Experiment gives unstrained BaZrN2 (P4/nmm) a band gap of 1.97 eV (polycrystal, optical absorption edge). According to DSH, BaZrN2 (P4/nmm) (+3% uniaxial strain along [001]) has a calculated band gap of 2.46 eV.
According to r²SCAN, monoclinic BaPd₂S₄ (P2₁/m) (temperature: 300 K) has a cubic forces at classical thermal displacements percent of harmonic of 18, a four phonon percent of heat carrying phonons scattering of 8 and a tunnelling percent of conductivity of 5.
At the r²SCAN level, SrMgCu4 (F-43m) (remark: metallic, and in good metals electrons carry most of the heat) shows a bulk over shear modulus of 3.49, a longitudinal sound speed of 4.09 km/s, a transverse sound speed of 1.86 km/s, a mean sound speed of 2.10 km/s, a Debye temperature of 245 K and a minimum lattice thermal conductivity of 0.67 W/(m K).
At the r²SCAN level, tetragonal NaCuHgSnTe₄ (I4̄) shows a density of 5.606 g/cm³, a mean distance to the nearest neighbour of 2.692 Å, a lattice constant a of 6.562 Å, a lattice constant c of 12.61 Å and a mean distance from the Na site to its 4 nearest neighbours of 2.970 Å.
At the r²SCAN level, monoclinic Ba₂Mg₂Zn (C2/c) shows a plasma frequency of 1.99 eV, a rms Fermi velocity of 2.61 ×10⁵ m/s, a resistivity times mean free path of 35.6 ×10⁻¹⁶ Ω m², a lowest plasma frequency of 1.64 eV, a highest plasma frequency of 2.52 eV and a resistivity times mean free path along best axis of 23.7 ×10⁻¹⁶ Ω m².
At the r²SCAN level, trigonal CsHg₂AlTe₄(0001) (P3₁21) (remark: may be polar) shows a surface energy of 0.30 J/m2.
According to r²SCAN, tetragonal Sr₅Si₃ (I4/mcm) has a mean Bader charge (Sr) of 1.26 e and a mean Bader charge (Si) of -2.10 e.
At the r²SCAN level, cubic Mn₃Ge (Pm3̄n) (remark: metallic, and in good metals electrons carry most of the heat) shows a bulk over shear modulus of 1.23, a longitudinal sound speed of 4.83 km/s, a transverse sound speed of 3.01 km/s, a mean sound speed of 3.32 km/s, a Debye temperature of 410 K and a minimum lattice thermal conductivity of 1.0 W/(m K).
At the r2SCAN+rVV10 level, orthorhombic Li₄Ra₃As₄ (Immm) shows a formation energy of -1.02 eV/atom.
According to r²SCAN, tetragonal VCuGa (I4mm) has an electrons per atom (filled shells, V 3d) of 4.0, a band centre from the Fermi level (filled shells, V 3d) of -1.63 eV, an electrons per atom (filled shells, Cu 3d) of 9.7, a band centre from the Fermi level (filled shells, Cu 3d) of -3.42 eV, an electrons per atom (filled shells, Ga 4s) of 1.1 and a band centre from the Fermi level (filled shells, Ga 4s) of -7.31 eV.
According to r2SCAN+rVV10, triclinic MgGaAlTe₂Se₂ (P1) has an energy above hull of 45 meV/atom, a cohesive energy of 3.53 eV/atom, a density of 4.44 g/cm³ and a formation energy with spin-orbit coupling of -0.814 eV/atom.
At the r²SCAN level, Al3O4F (Cc) shows an elastic constant (C44) of 131 GPa, an elastic constant (C55) of 117 GPa, an elastic constant (C66) of 106 GPa, an elastic constant (C15) of -3.3 GPa, an elastic constant (C25) of 12.3 GPa and an elastic constant (C35) of -21.1 GPa.
According to HSE, TlZn2I5 (C2) has a mean distance from the Tl site to its 14 nearest neighbours of 4.476 Å.
According to SevenNet-l3i5+D3(BJ) (machine-learned potential), monoclinic LaAlTaNbO₈ (P2) (remark: doubtful: the cell and its end members may not have kept one structure) has an energy of mixing from LaAlTa2O8 and LaAlNb2O8 in the P2 structure of 0.244 meV/atom.
According to r2SCAN with HSE06 band edges, the point defect N_F in tetragonal Mg₂NF (I4₁/amd) has an emission width at 300 K (hole capture at charge -2) of 0.55 eV.
At the r2SCAN with spin–orbit coupling level, negative charge carriers (e⁻) in tetragonal Zr₂RuPdSb₂ (I4̄2d) (remark: The undoped crystal's own electrons and holes change the coefficient by 10 μV/K or more up to 10¹⁸ per cm³ at 900 K, and the second set's often at heavier doping and lower temperature too. Those values hang on the gap, and on giving electrons and holes the same relaxation time. HSE06 gives these bands a gap of 1.14 eV) shows a Seebeck coefficient at 600 K (doping 1e+18 per cm³) of -623 μV/K, a Seebeck coefficient at 600 K (doping 1e+19 per cm³) of -426 μV/K, a Seebeck coefficient at 600 K (doping 1e+20 per cm³) of -234 μV/K and a Seebeck coefficient at 600 K (doping 1e+21 per cm³) of -83 μV/K.
At the r2SCAN+rVV10 shifted to the HSE06 gap level, monoclinic MoO(P₂O₇) (C2/m) shows a refractive index at 589 nm (nearly perpendicular to the ab plane) of 1.99, a refractive index at 589 nm (at 7° from a) of 2.06 and a refractive index at 589 nm (along b) of 2.16.
At the GGA-PBEsol level, cubic Ta₃Ir (Pm3̄n) shows a lowest optical phonon at the zone centre (negative if imaginary) of 94.74 cm⁻¹, an electron-phonon coupling constant λ of 0.252 and an electrons' mean free path at 300 K of 8.872 nm.
According to HISS, trigonal HgSnSeTe (P3m1) has a calculated band gap of 0.00 eV.
According to r2SCAN+rVV10, triclinic potassium trifluorostannate(II) (P1̄) has a hole self-trapping energy of 0.73 eV and a depth of the self-trapped hole's level of 1.87 eV.
According to HSE, rhombohedral Li₃CrPu₃S₈ (R3̄m) has a calculated band gap of 0.80 eV.
At the r²SCAN level, monoclinic Ca₄Cu(100) (C2/m) shows a surface energy of 0.47 J/m2.
At the r²SCAN level, Sc12Ni6Ag (Im-3) shows a magnetisation of 0.11 T and a spin polarisation at Fermi level of -26 %.
Measurements on CaNiGa2 (Cmcm) find a volume of 18.29 Å³/atom (293 K, diffraction). At the r²SCAN level, orthorhombic CaNiGa₂ (Cmcm) shows a volume of 18.0 Å³/atom.